DFT results

PdAu2F8 in C2/m | r2SCAN+rVV10 | magnetic moment: 0.00 μB/atom
monoclinic MnAgKBr<sub>4</sub> in P2<sub>1</sub>/m, No. 11 | r2SCAN+U+rVV10 | ΔH<sub>f</sub>: -1.18 eV/atom
rhombohedral GeTe | r2SCAN+rVV10 | volume per atom: 27.2 Å³/atom; vs measured: GeTe (Fm-3m): volume 26.81 Å³/atom (diffraction)
monoclinic Ta<sub>3</sub>GdO<sub>9</sub> in C2/m, No. 12, at 600 K | r²SCAN | κ<sub>L</sub> ∥ a (within one 100 nm grain): 2.2 W m-1 K-1 | lattice thermal conductivity along the b axis within a single 100 nm grain: 3.1 W m-1 K-1 | lattice thermal conductivity κ<sub>L</sub> of an individual 100 nm crystallite along the c axis: 2.3 W m-1 K-1
tetragonal CrScO<sub>4</sub> in I4<sub>1</sub>/amd, No. 141, Mn dopant on a Cr site (Mn<sub>Cr</sub>), 1 in 6 | r²SCAN | a-axis lattice constant: 6.770 angstrom | unit-cell parameter c: 6.057 angstrom | average distance from the dopant site to its 4 nearest neighbors: 1.683 angstrom | per-atom volume change ΔV/V<sub>0</sub>: -0.155 %
Cu2HgSnTe3S in Cm, electrons | r2SCAN with spin–orbit coupling (remark: The undoped crystal's own electrons and holes change the coefficient by 10 μV/K or more up to 10¹⁹ per cm³ at 300 K, up to 10¹⁹ at 600 K and up to 10²⁰ at 900 K, and the second set's often at heavier doping and lower temperature too. Those values, of which some even have their sign reversed, hang on the overlap, and on giving electrons and holes the same relaxation time. r2SCAN can close a real gap. HSE06 gives these bands a gap of 0.25 eV) | Seebeck coefficient at 900 K and a carrier concentration of 1e+18 cm⁻³: -24 uV/K | Seebeck coefficient at 900 K and a carrier concentration of 1e+19 cm⁻³: -32 uV/K | Seebeck coefficient at 900 K and a carrier concentration of 1e+20 cm⁻³: -85 uV/K | Seebeck coefficient at 900 K and a carrier concentration of 1e+21 cm⁻³: -50 uV/K
monoclinic CuBF<sub>5</sub> in C2/c, No. 15 | r2SCAN+U | energy above the hull (EAH): 0.0 meV/atom | crystallographic density D<sub>x</sub>: 3.31 g/cc
orthorhombic SrB<sub>2</sub>O<sub>4</sub> in Cccm, No. 66 | r²SCAN | VB1–VB2 splitting: 0.02 eV